Values from experiment

When TiO2 (rutile, P42/mnm, Z = 2) is measured, the unit cell volume is 62.46 Å³.
When SnO2 (rutile, P42/mnm, Z = 2) is measured, the unit cell volume is 70.69 Å³.
Researchers measured PmOI (PbFCl type, P4/nmm, Z = 2) and found that its unit cell volume is 146.9 Å³.
When Cu2ZnSnS4 (kesterite, I-4, 16 atoms per cell) is measured, the unit cell volume is 319.3 Å³.
Researchers measured NbAg2P2S8 (Pnma, 104 atoms per cell, diffraction) and found that its unit cell volume is 2176 Å³.
Researchers measured SiNi2 (Pnma, 12 atoms per cell, diffraction) and found that its unit cell volume is 131.1 Å³.
Researchers measured Ca5Si2CO11 (P21/c, 76 atoms per cell, diffraction) and found that its unit cell volume is 976.9 Å³.
When Cs2Mo6Se6 (Tl2Mo6Se6 type, P63/m, 14 atoms per cell, single crystal, X-ray diffraction) is measured, the unit cell volume is 355 Å³.
Researchers measured InTe (B37, I4/mcm, 16 atoms per cell) and found that its unit cell volume is 508.8 Å³.
Researchers measured B4C (alloy, R-3m, hexagonal axes, Z = 9, X-ray diffraction) and found that its unit cell volume is 329 Å³.
When W2B (CuAl2 type, I4/mcm, 12 atoms per cell, X-ray powder diffraction) is measured, the unit cell volume is 147 Å³.
Researchers measured Na2SO4 (Cmcm, Z = 4, diffraction) and found that its unit cell volume is 348.4 Å³.
Researchers measured C12H8CuIN2 (P-1, Z = 2, 293 K, diffraction) and found that its unit cell volume is 566.5 Å³.
When AgInSe2 (chalcopyrite, I-42d, 16 atoms per cell) is measured, the unit cell volume is 432.8 Å³.
When CsNiF3 (2L perovskite, BaNiO3 type, P63/mmc, Z = 2) is measured, the unit cell volume is 176 Å³.
Researchers measured CoGe (P213, Z = 4, 295 K, powder X-ray diffraction) and found that its unit cell volume is 99.9 Å³.
When Mn3H4C4P2O10 (P-1, 46 atoms per cell, 293 K, diffraction) is measured, the unit cell volume is 502.9 Å³.
Researchers measured TiRh3 (Pm-3m, Z = 1, diffraction) and found that its unit cell volume is 55.83 Å³.
Researchers measured Yb7InNi4Ge12 (P4/m, Z = 1, 293 K, diffraction) and found that its unit cell volume is 442.2 Å³.
Researchers measured Y2O2S (P-3m1, Z = 1) and found that its unit cell volume is 82.05 Å³.
When TiCl2 (P-3m1, Z = 1) is measured, the unit cell volume is 64.52 Å³.
Researchers measured Cs3PdF5 (tetragonal, P4/mbm, 18 atoms per cell, single crystal) and found that its unit cell volume is 411.9 Å³.
When USnAu (CaIn2 type, P63/mmc, Z = 2) is measured, the unit cell volume is 138.9 Å³.
When KClO3 (P21/m, 10 atoms per cell, diffraction) is measured, the unit cell volume is 170.5 Å³.